{"formula": "tetragonal Cl3F2Rb3Tl2", "sg": "I4/mmm, no. 139", "xc": "r2SCAN+rVV10 shifted to the HSE06 gap", "refractive index at long wavelengths": 1.63, "electronic permittivity": 2.64, "refractive index at 589 nm": 1.66, "birefringence at long wavelengths": 0.005, "birefringence at 589 nm": 0.005, "Abbe number": 29}
{"formula": "monoclinic ordered In0.5GaAl0.5S3", "sg": "C2/c, no. 15", "xc": "r2SCAN shifted to the HSE06 gap", "refractive index at long wavelengths": 2.50, "electronic permittivity": 6.25, "refractive index at 589 nm": 2.66, "birefringence at long wavelengths": 0.061, "birefringence at 589 nm": 0.125, "onset of direct absorption at 1 per μm [eV]": 2.48}
{"formula": "rhombohedral ordered KI0.375Br0.5Cl0.125", "sg": "R-3m, no. 166", "xc": "r2SCAN+rVV10 shifted to the HSE06 gap", "refractive index at long wavelengths": 1.65, "electronic permittivity": 2.73, "refractive index at 589 nm": 1.68, "birefringence at long wavelengths": 0.000, "birefringence at 589 nm": 0.000, "Abbe number": 33}
{"formula": "monoclinic KS4SiTb", "sg": "P21, no. 4", "xc": "r2SCAN+rVV10 shifted to the HSE06 gap", "refractive index at long wavelengths": 2.16, "electronic permittivity": 4.66, "refractive index at 589 nm": 2.24, "birefringence at long wavelengths": 0.081, "birefringence at 589 nm": 0.096, "Abbe number": 21}
{"formula": "α-calcium metasilicate", "sg": "C2/c, no. 15", "expt.": "CaSiO3 (wollastonite, P-1): refractive index 1.632 (at 589 nm, single listed value), size of the birefringence 0.014 (at 589 nm, gamma minus alpha)", "xc": "r2SCAN shifted to the HSE06 gap", "refractive index at long wavelengths": 1.63, "electronic permittivity": 2.65, "refractive index at 589 nm": 1.64, "birefringence at long wavelengths": 0.033, "birefringence at 589 nm": 0.035, "Abbe number": 67}
{"formula": "monoclinic O8SnSrV2", "sg": "C2/c, no. 15", "xc": "r2SCAN shifted to the HSE06 gap", "refractive index at long wavelengths": 1.91, "electronic permittivity": 3.65, "refractive index at 589 nm": 1.96, "birefringence at long wavelengths": 0.091, "birefringence at 589 nm": 0.096, "Abbe number": 29}
{"formula": "tetragonal Cu2GeMnS4", "sg": "I-42m, no. 121", "xc": "r2SCAN shifted to the HSE06 gap", "refractive index at long wavelengths": 2.67, "electronic permittivity": 7.12, "refractive index at 589 nm": 3.05, "birefringence at long wavelengths": 0.080, "birefringence at 589 nm": 0.133, "onset of direct absorption at 1 per μm [eV]": 1.95}
{"formula": "monoclinic Er2HoNa3Te6", "sg": "C2/m, no. 12", "xc": "r2SCAN+rVV10 shifted to the HSE06 gap", "refractive index at long wavelengths": 2.61, "electronic permittivity": 6.79, "refractive index at 589 nm": 2.91, "birefringence at long wavelengths": 0.172, "birefringence at 589 nm": 0.302, "onset of direct absorption at 1 per μm [eV]": 2.96}
{"formula": "monoclinic O6Sr2UZn", "sg": "P21/c, no. 14", "xc": "r2SCAN shifted to the HSE06 gap", "refractive index at long wavelengths": 2.01, "electronic permittivity": 4.03, "refractive index at 589 nm": 2.05, "birefringence at long wavelengths": 0.013, "birefringence at 589 nm": 0.014, "Abbe number": 32}
{"formula": "triclinic C12H9Cl2N3O4", "sg": "P-1, no. 2", "xc": "r2SCAN+rVV10 shifted to the HSE06 gap", "refractive index at long wavelengths": 1.81, "electronic permittivity": 3.26, "refractive index at 589 nm": 1.86, "birefringence at long wavelengths": 0.467, "birefringence at 589 nm": 0.526, "Abbe number": 20}
{"formula": "triclinic HgP2Rb4S8", "sg": "P-1, no. 2", "xc": "r2SCAN+rVV10 shifted to the HSE06 gap", "refractive index at long wavelengths": 2.05, "electronic permittivity": 4.22, "refractive index at 589 nm": 2.14, "birefringence at long wavelengths": 0.179, "birefringence at 589 nm": 0.219, "Abbe number": 17}
{"formula": "BaPt(AsO4)2", "sg": "P-3", "xc": "r2SCAN shifted to the HSE06 gap", "refractive index at long wavelengths": 1.96, "electronic permittivity": 3.82, "refractive index at 589 nm": 2.00, "birefringence at long wavelengths": 0.019, "birefringence at 589 nm": 0.020, "Abbe number": 29}
{"formula": "cubic BaF6Np", "sg": "Fm-3m, no. 225", "xc": "r2SCAN shifted to the HSE06 gap", "refractive index at long wavelengths": 1.36, "electronic permittivity": 1.85, "refractive index at 589 nm": 1.37, "Abbe number": 76, "onset of direct absorption at 1 per μm [eV]": 8.01, "calculated onset above band gap [eV]": 3.76}
{"formula": "filled skutterudite CeFe4P12", "expt.": "electronic permittivity 32 (filled skutterudite, cubic, single crystal, infrared reflectance with Kramers-Kronig analysis)", "xc": "r2SCAN shifted to the HSE06 gap", "refractive index at long wavelengths": 4.17, "electronic permittivity": 17.4, "refractive index at 589 nm": 5.40, "onset of direct absorption at 1 per μm [eV]": 1.51, "calculated onset above band gap [eV]": 0.35, "onset of direct absorption at 10 per μm [eV]": 1.94}
{"formula": "orthorhombic InTe2Y", "sg": "Pmmn, no. 59", "xc": "r2SCAN+rVV10 shifted to the HSE06 gap", "refractive index at long wavelengths": 3.39, "electronic permittivity": 11.5, "refractive index at 589 nm": 4.62, "birefringence at long wavelengths": 0.276, "birefringence at 589 nm": 0.725, "onset of direct absorption at 1 per μm [eV]": 1.29}
{"formula": "monoclinic Ba2In2MgP4", "sg": "C2/m, no. 12", "xc": "r2SCAN+rVV10 shifted to the HSE06 gap", "refractive index at long wavelengths": 3.08, "electronic permittivity": 9.50, "refractive index at 589 nm": 3.60, "birefringence at long wavelengths": 0.155, "birefringence at 589 nm": 0.254, "onset of direct absorption at 1 per μm [eV]": 1.80}
{"formula": "monoclinic MnO7P2", "sg": "P21, no. 4", "xc": "r2SCAN+U shifted to the HSE06 gap", "refractive index at long wavelengths": 1.91, "electronic permittivity": 3.63, "refractive index at 589 nm": 1.99, "birefringence at long wavelengths": 0.117, "birefringence at 589 nm": 0.156, "Abbe number": 13}
{"formula": "triclinic C10H13CuN3O7", "sg": "P-1, no. 2", "xc": "r2SCAN+rVV10 shifted to the HSE06 gap", "refractive index at long wavelengths": 1.73, "electronic permittivity": 2.98, "refractive index at 589 nm": 1.77, "birefringence at long wavelengths": 0.391, "birefringence at 589 nm": 0.444, "Abbe number": 23}
{"formula": "orthorhombic C12H8Br2N4Ni", "sg": "Pnnm, no. 58", "xc": "r2SCAN+rVV10 shifted to the HSE06 gap", "refractive index at long wavelengths": 1.82, "electronic permittivity": 3.33, "refractive index at 589 nm": 1.89, "birefringence at long wavelengths": 0.341, "birefringence at 589 nm": 0.385, "Abbe number": 16}
{"formula": "monoclinic Na3O8P2Y", "sg": "C2/m, no. 12", "xc": "r2SCAN shifted to the HSE06 gap", "refractive index at long wavelengths": 1.60, "electronic permittivity": 2.56, "refractive index at 589 nm": 1.61, "birefringence at long wavelengths": 0.020, "birefringence at 589 nm": 0.021, "Abbe number": 69}
{"formula": "tetragonal F4Fr2H", "sg": "P4/mmm, no. 123", "xc": "r2SCAN shifted to the HSE06 gap", "refractive index at long wavelengths": 1.52, "electronic permittivity": 2.30, "refractive index at 589 nm": 1.53, "birefringence at long wavelengths": 0.173, "birefringence at 589 nm": 0.206, "Abbe number": 36}
{"formula": "orthorhombic AgClHg", "sg": "Pmn21, no. 31", "xc": "r2SCAN+rVV10 shifted to the HSE06 gap", "refractive index at long wavelengths": 3.83, "electronic permittivity": 14.7, "birefringence at long wavelengths": 1.550, "birefringence at 589 nm": 1.816, "onset of direct absorption at 1 per μm [eV]": 0.72}
{"formula": "monoclinic Ba2HPPd", "sg": "P21/m, no. 11", "xc": "r2SCAN+rVV10 shifted to the HSE06 gap", "refractive index at long wavelengths": 3.10, "electronic permittivity": 9.60, "refractive index at 589 nm": 3.48, "birefringence at long wavelengths": 0.214, "birefringence at 589 nm": 0.340, "onset of direct absorption at 1 per μm [eV]": 1.11}
{"formula": "rhombohedral FMnO", "sg": "R-3m, no. 166", "xc": "r2SCAN+U shifted to the HSE06 gap", "refractive index at long wavelengths": 2.19, "electronic permittivity": 4.80, "refractive index at 589 nm": 2.49, "birefringence at long wavelengths": 0.158, "birefringence at 589 nm": 0.140, "onset of direct absorption at 1 per μm [eV]": 2.32}